DFT results

compound	symmetry	system	observed	theory	remark	average electron effective mass [m0]
CsPuCl5	C2/c	-	-	r2SCAN+rVV10	-	24.00
Sn4(C2O4)(PO4)2	P2_1/c	-	-	r2SCAN	-	13.00
Ba3GdTiS6	R-3c	-	-	r2SCAN+rVV10	-	2.70
RbY(TeO3)2	Pnma	-	-	r2SCAN	-	1.70
LiSi2N3	Cmc2_1	-	-	r2SCAN	-	0.78
ScAlTa2O8	Cmmm	-	-	mBEEF	doubtful	1.12
BaLaScHfO6	R3	-	-	PBEsol	-	0.62
BaSrSi	Pnma	-	-	r2SCAN	-	0.18
Li3LaBi2S6	C2/m	-	-	r2SCAN	-	0.71
SrBi2Te4	R-3m	-	-	r2SCAN+rVV10	-	0.21
InGaZnO4	R3m	+3% biaxial strain in the (11-20) plane	unstrained InGaZnO4 (R-3m): electron mass = 0.2 m_e (Seebeck coefficient against carrier density)	GAM	-	0.17
C5H8N4O4	Cc	under 2 GPa	-	HSE06+D3(BJ)	-	3.60
K4P21I	Cmcm	-	-	r2SCAN+rVV10	-	0.98
Zn2P2Se6 (zinc phosphorus triselenide)	C2/m	-	-	r2SCAN+rVV10	-	0.21
C7H7Br2N	P2_1/c	-	-	r2SCAN+rVV10	-	1.60
Ga2B2P3Sb	R3m	under biaxial strain of +1.5% in the (0001) plane	-	r2SCAN	-	0.21
ZrPt3S8	P-3m1	-	-	LDA	-	0.58
FrCeS2	P6_3/mmc	-	-	r2SCAN+rVV10	-	0.76
Sn4AtI7	Cm	on the lattice of Pb4AtI7	-	HSE12	-	0.33
La2Y2TeSe3At4	Cm	-	-	SCAN+rVV10	doubtful	1.69
Ba2Mg2As3	C2/m	-	-	r2SCAN+rVV10	-	0.60
alpha-yttrium sulfofluoride	P4/nmm	-	-	r2SCAN	-	0.41
Pr4N2Te3	Pnma	-	-	r2SCAN+rVV10	-	0.89
CrGe2F6	P-1	-	-	LDA+U	-	1.21